First-principles data

| compound | space group | system | functional | volume per atom [Å3/atom] | observed |
|---|---|---|---|---|---|
| alpha-aluminum | - | -1.5% biaxial strain in the (001) plane | PET-MAD-S 1.6 (machine-learned potential) | 16 | unstrained Al (Fm-3m): volume = 16.41 Å³/atom (diffraction) |
| LuCuTe2 | #156 | - | r²SCAN+D3 | 27 | - |
| Al4AsP3 | P-4m2 | - | PBEsol | 21 | - |
| Sr2CaN2 | I4/mmm | - | PBEsol | 22 | - |